C16H22Br6F2N2Sn (P-1, Z = 1, 296 K, diffraction) was studied experimentally, and its cell volume V equals 632.4 Å³.
Mn4N (Pm-3m, Z = 1, powder, X-ray diffraction) was studied experimentally, and its cell volume V equals 57.74 Å³.
As measured, TiH2 (Fm-3m, 12 atoms per cell, diffraction) is found to have a cell volume V of 89.02 Å³.
ThAsSe (P4/nmm, 6 atoms per cell, 295 K, X-ray diffraction) was studied experimentally, and its cell volume V equals 143.1 Å³.
As measured, Cs5Ti6AgSe27 (P31c, 78 atoms per cell, 153 K, diffraction) is found to have a cell volume V of 2223 Å³.
As measured, OsC4Cl2O4 (P42/mnm, 22 atoms per cell, diffraction) is found to have a cell volume V of 391.8 Å³.
As measured, SrTaO2N (alloy, I4/mcm, 20 atoms per cell, 298 K, neutron powder diffraction) is found to have a cell volume V of 263.2 Å³.
As measured, HfH16C6N2Cl4 (Pna21, 116 atoms per cell, 293 K, diffraction) is found to have a cell volume V of 1341 Å³.
MgO (fcc, Fm-3m, 8 atoms per cell) was studied experimentally, and its cell volume V equals 74.09 Å³.
As measured, FeSb (NiAs type, P63/mmc, 4 atoms per cell, precipitate in Fe-8.3 wt% Sb alloy tempered at 600 C, X-ray diffraction) is found to have a cell volume V of 74.93 Å³.
As measured, Eu(SnPd)2 (P4/nmm, 10 atoms per cell, single crystal, single-crystal X-ray diffraction) is found to have a cell volume V of 223.6 Å³.
As measured, Lu (hcp, P63/mmc, 2 atoms per cell, 298 K) is found to have a cell volume V of 59.22 Å³.
TiAu (orthorhombic Pmma, Pmma, Z = 2, 5 K, neutron powder diffraction) was studied experimentally, and its cell volume V equals 65.97 Å³.
As measured, Cs2UCl6 (P-3m1, 9 atoms per cell, diffraction) is found to have a cell volume V of 293.5 Å³.
As measured, TbRhIn5 (tetragonal HoCoGa5-type, P4/mmm, 7 atoms per cell, x-ray powder diffraction) is found to have a cell volume V of 156.6 Å³.
Sc2Pt (Pnma, Z = 4, diffraction) was studied experimentally, and its cell volume V equals 242.9 Å³.
Pr3Co29Si4B10 (P4/nmm, Z = 2, diffraction) was studied experimentally, and its cell volume V equals 997.9 Å³.
CuHgSBr (Pbam, Z = 8, diffraction) was studied experimentally, and its cell volume V equals 759.7 Å³.
As measured, LuNiO3 (P21/c, Z = 4, diffraction) is found to have a cell volume V of 206.3 Å³.
As measured, H9C2IN2 (Pbca, 112 atoms per cell, 123 K, diffraction) is found to have a cell volume V of 1178 Å³.
UAl3 (cubic, Pm-3m, Z = 1) was studied experimentally, and its cell volume V equals 78.79 Å³.
YNi5 (CaCu5 type, P6/mmm, Z = 1) was studied experimentally, and its cell volume V equals 82.06 Å³.
C7H5CuN5O3 (P-1, Z = 2, 293 K, diffraction) was studied experimentally, and its cell volume V equals 467.1 Å³.
As measured, ThSb2 (tetragonal, P4/nmm, 6 atoms per cell) is found to have a cell volume V of 172.7 Å³.